According to r2SCAN+U, CaVAs₂O₇ in P2₁/c has an energy above hull of 59 meV/atom and a density of 3.82 g/cm³.

At the HSE06 + SOC level, the interface of Cd₀.₆₈₇₅Mg₀.₃₁₂₅S₀.₆₂₅Te₀.₃₇₅ with GaSb, pseudomorphic on ZnTe(110) shows a hole barrier from the first layer into the second of -1.433 eV, a calculated first layer's gap of 1.678 eV and a calculated second layer's gap of 0.618 eV.

At the r2SCAN with HSE06 band edges level, C_N in Ba₄B₂ON₄ in Cmce (in the growth that favours it most) shows a formation energy with Fermi level at valence band top (charge 0) of 1.67 eV and a formation energy with Fermi level at valence band top (charge -1) of 3.37 eV.

At the r2SCAN meta-GGA level, corundum-type Mg₄Ta₂O₉ in P-3c1 shows a density of 6.20 g/cm³, an energy above competing phases of -24 meV/atom and a cohesive energy of 6.32 eV/atom.

According to HSE06 hybrid DFT, SnGe2C4Si in I-42m has a density of 5.738 g/cm³ and a mean distance to the nearest neighbour of 1.945 Å.

At the r2SCAN shifted to the HSE06 gap level, LiSrIrF6 in P312 shows a refractive index at long wavelengths of 1.53, an electronic permittivity of 2.34, a refractive index at 589 nm of 1.54, a birefringence at long wavelengths of 0.005, a birefringence at 589 nm of 0.005 and a Abbe number of 74.

At the r2SCAN meta-GGA level, Fe₂RhPt₃ in Cmmm shows a states at Fermi level with spin-orbit coupling of 0.71 per eV per atom and a cohesive energy with spin-orbit coupling of 5.26 eV/atom.

According to r2SCAN+SOC, Ge_Sn in Cu₂Sn in P4/nmm (1 in 8) has a density of states within about 0.4 eV of the Fermi level of 0.307 states/eV per atom.

According to r2SCAN meta-GGA, Sc₂RuCuGa₄ in Amm2 has a colour CIELAB (L*) of 77, a colour CIELAB (a*) of 3, a colour CIELAB (b*) of 1 and a colour CIELAB (C*) of 3.

At the r2SCAN+rVV10 level, C10H10Cl4MnN2 in C2/c shows a field gradient Vzz (N) of 1.64 ×10²¹ V/m², a field gradient's asymmetry (N) of 0.22, a quadrupole coupling size (N) of 0.808 MHz, a highest NQR line (N) of 0.650 MHz, a field gradient Vzz (Mn) of 1.68 ×10²¹ V/m² and a field gradient's asymmetry (Mn) of 0.39.

According to revPBE+D3, RbCuZrSe₃ in Cmcm has a calculated band gap of 0.2 eV. Experiment gives RbCuZrSe3 (Cmcm) a band gap of 0.95 eV (diffuse reflectance).

According to r2SCAN meta-GGA, CaYGa₂ in P4/mmm has a states at the Fermi level per eV per atom of its element (Ca 3d) of 0.28, a states at the Fermi level per eV per atom of its element (Y 4d) of 0.78, a states at the Fermi level per eV per atom of its element (Ga 4s) of 0.036 and a states at the Fermi level per eV per atom of its element (Ga 4p) of 0.36.

At the r2SCAN meta-GGA level, the (011) surface of ZnSO4·H2O in C2/c (ending in O over 2 O) shows a filled surface states above valence top of 0.32 eV, an empty surface states below conduction bottom of 0.10 eV and a tensile surface stress averaged over directions of 0.9 N/m.

According to r2SCAN shifted to the HSE06 gap, La3CrN5 in I4/mcm has a refractive index at 589 nm (across c) of 3.38 and a refractive index at 589 nm (along c) of 3.62.

At the r2SCAN meta-GGA level, AgMnCrS4 in Imma (at 600 K) shows a cubic forces at classical thermal displacements percent of harmonic of 25, a four phonon percent of heat carrying phonons scattering of 13 and a tunnelling percent of conductivity of 10.

According to rMS-RPBEl, Zr2Ni2Au in P4/mbm has a density of states within about 0.4 eV of the Fermi level of 0.681 states/eV per atom.

At the r2SCAN with HSE06 band edges level, Al_Si in Cu₂SiSeS₂ in Imm2 (in the growth that favours it most) shows a formation energy with Fermi level at valence band top (charge 0) of 0.85 eV and a formation energy with Fermi level at valence band top (charge -1) of 0.91 eV.

At the r2SCAN+U level, Ti3O5 in C2/m shows a hole mass (at 2° from c) of 1.4 m_e, a hole mass (at 2° from the normal to the bc plane) of 9.1 m_e and a hole mass (along b) of 13 m_e.

At the HSE06 hybrid DFT level, Cu₄InB₆Se₆ in R-3 (temperature: 300) shows a share of the heat-carrying phonons' scattering that is by four-phonon collisions at 300 K by the Boltzmann equation in HSE06 of 12.2 % and a free path beyond which half of the heat is carried at 300 K by the Boltzmann equation in HSE06 of 25.8 nm.

According to r2SCAN+rVV10 with HSE06 band edges, Liᵢ in AuPS₄ in P-1 (in the growth that favours it most) (remark: further charges may be stable) has a formation energy with Fermi level in mid gap of 0.67 eV.

At the MACE-MPA-0 (machine-learned potential) level, PbZn₄S₂Se₃ in R3m shows a lowest optical phonon at the zone centre (negative if imaginary) of 15.18 cm⁻¹.

According to DFT (PBEsol), Mn₃Co₄Ge in R-3m has a phonon-limited resistivity at 300 K along the best direction of 31.12 μΩ cm, a mean spin polarisation of a current that phonons alone scatter of 100 %, a size of the mean spin polarisation of a current that phonons alone scatter of 100 % and a largest spin polarisation along any direction of a current that phonons alone scatter of 100 %.

At the r2SCAN meta-GGA level, Rh₃Ir₄ in I4/mmm shows a permittivity at 633 nm (ε1) of -30 and a permittivity at 633 nm (ε2) of 39.

At the HSE06 hybrid DFT level, alpha-TeVO₄ shows a calculated band gap of 2.7 eV.